{"formula": "CuNaSe2TeZr", "sg": "Cmcm", "xc": "r²SCAN", "permittivity at 633 nm (ε1)": 8.5, "permittivity at 633 nm (ε2)": 9.6}
{"formula": "lanthanum niobate", "sg": "I41/amd", "case": "on the lattice of LuNbO4", "xc": "HSE06", "calculated smallest direct gap [eV]": 6.065, "measured": "LaNbO4 (C2/c): optical gap 4.35 eV (from a fit that allows for excitons, at an unstated temperature, by diffuse reflectance, on a powder)"}
{"formula": "YbPd3", "sg": "Pm-3m", "xc": "r²SCAN", "magnetic moment [μB/atom]": 0.00}
{"formula": "CuMn2(AsO4)2", "sg": "P-1", "xc": "r²SCAN+U", "Neel temperature [K]": 60, "mean field temperature [K]": 119, "Curie Weiss temperature [K]": -53, "magnon bandwidth [meV]": 88, "fastest magnon speed [km/s]": 2.0, "slowest magnon speed [km/s]": 0.26}
{"formula": "Ca3O4Zn", "sg": "P4/mmm", "xc": "HSE06", "calculated band gap [eV]": 3.97}
{"formula": "NZnZr3", "sg": "Cmcm", "case": "neutral V_Zn, Zn-rich", "xc": "r²SCAN", "unrelaxed formation energy [eV]": 2.20, "change of net moment [μB]": 0.0}
{"formula": "AlCuPdZr", "sg": "P-6m2", "xc": "r²SCAN", "mean Bader basin volume (Zr) [Å³]": 14.2, "mean Bader basin volume (Pd) [Å³]": 23.5, "mean Bader basin volume (Cu) [Å³]": 17.7, "mean Bader basin volume (Al) [Å³]": 9.7}
{"formula": "CsSnF5", "sg": "P4/mmm", "xc": "r²SCAN shifted to the HSE06 gap", "refractive index at 589 nm (across c)": 1.42, "refractive index at 589 nm (along c)": 1.41}
{"formula": "SeTeZn2", "sg": "R3m", "xc": "r²SCAN's bands fitted to HSE06's (with spin-orbit coupling)", "band gap of the bands used, in HSE06 with spin-orbit coupling [eV]": 1.29}
{"formula": "C16H17BrO4", "sg": "P21", "xc": "r²SCAN+rVV10", "distance to the next valence band [eV]": 0.00}
{"formula": "RhPS", "sg": "Pca21", "xc": "r²SCAN shifted to the HSE06 gap", "calculated onset above band gap [eV]": 0.33, "onset of direct absorption at 10 per μm [eV]": 2.66, "direct absorption at 589 nm [per μm]": 0.00, "efficiency of an ideal solar cell 0.5 μm thick by direct absorption [%]": 10.1}
{"formula": "GaRb3Se3", "sg": "C2/m", "xc": "r²SCAN+rVV10", "energy above hull [meV/atom]": 7, "cohesive energy [eV/atom]": 3.21, "density [g/cm³]": 3.86}
{"formula": "LiPdGaF6", "sg": "P-31c", "xc": "r²SCAN", "largest spin moment within a sphere [μB]": 1.47, "mean spin splitting in the top 1 eV of filled states [eV]": 0.004, "mean spin splitting in the bottom 1 eV of empty states [eV]": 0.005, "best other order less best altermagnet [meV per magnetic atom]": 2.9}
{"formula": "delta-Sb2Te", "case": "+3% biaxial strain in the (0001) plane", "xc": "r²SCAN+D3(BJ)", "density of states within about 0.2 eV of the Fermi level [states/eV per atom]": 0.061, "energy relative to the unstrained cell [meV/atom]": 13.27, "mean in-plane stress, positive in tension [GPa]": 2.219}
{"formula": "RbHoMgBr6", "sg": "P-31c", "xc": "r²SCAN+rVV10", "volume [Å³/atom]": 35.2}
{"formula": "thulium pentaphosphide", "sg": "P21/m", "xc": "r²SCAN + spin-orbit coupling", "remark": "The undoped crystal's own electrons and holes change the coefficient by 10 μV/K or more up to 10¹⁹ per cm³ at 600 K and up to 10²⁰ at 900 K, and the second set's often at heavier doping and lower temperature too. Those values, of which some even have their sign reversed, hang on the gap, and on giving electrons and holes the same relaxation time. r2SCAN usually makes a gap too narrow. In the DFT code and without spin-orbit coupling, HSE06 gives these bands a gap of 0.69 eV", "undoped conductivity over relaxation time (third, 300 K) [×10¹⁸ per Ω m s]": 0.0021, "undoped conductivity over relaxation time (third, 600 K) [×10¹⁸ per Ω m s]": 0.13, "undoped conductivity over relaxation time (third, 900 K) [×10¹⁸ per Ω m s]": 0.70}
{"formula": "I4NaSb", "sg": "C2/m", "xc": "derived from diffusion Monte Carlo on cohesion (with LDA's fixed nodes) and from the RPA on formation and cohesion (on r²SCAN's orbitals)", "shortfall of the RPA's cohesive energy [eV per atom]": 0.10}
{"formula": "Fr4NpO5", "sg": "I4", "xc": "r²SCAN+U", "magnetic moment [μB/atom]": 0.10}
{"formula": "Cs13Nb2In6As10", "sg": "P-1", "xc": "r²SCAN+rVV10", "magnetisation [T]": 0.010}
{"formula": "P2/c InNbO4(110) on P-4m2 InGaAs2(100) [zincblende (110)]", "xc": "r²SCAN+rVV10 with HSE06 band edges", "valence offset (film less substrate) [eV]": -2.94, "conduction offset (film less substrate) [eV]": 1.37}
{"formula": "AlCuPdRh", "sg": "F-43m", "xc": "r²SCAN", "volume [Å³/atom]": 13.2}
{"formula": "Au2Hf2Mg", "sg": "P4/mbm", "xc": "r²SCAN", "formation energy [eV/atom]": -0.47}
{"formula": "CaY5Mg6", "sg": "Immm", "xc": "r²SCAN", "log moment slope with log volume": 0.36, "hydrostatic bulk modulus [GPa]": 41.1}
{"formula": "amorphous C86B8H6 at 3.199 g/cm³", "xc": "r²SCAN+rVV10", "remark": "a learned potential made the glass", "Young's modulus [GPa]": 766.466, "mean coordination": 3.872, "mean bond length [Å]": 1.530, "formation energy [eV/atom]": 0.517, "pressure [GPa]": 22.505}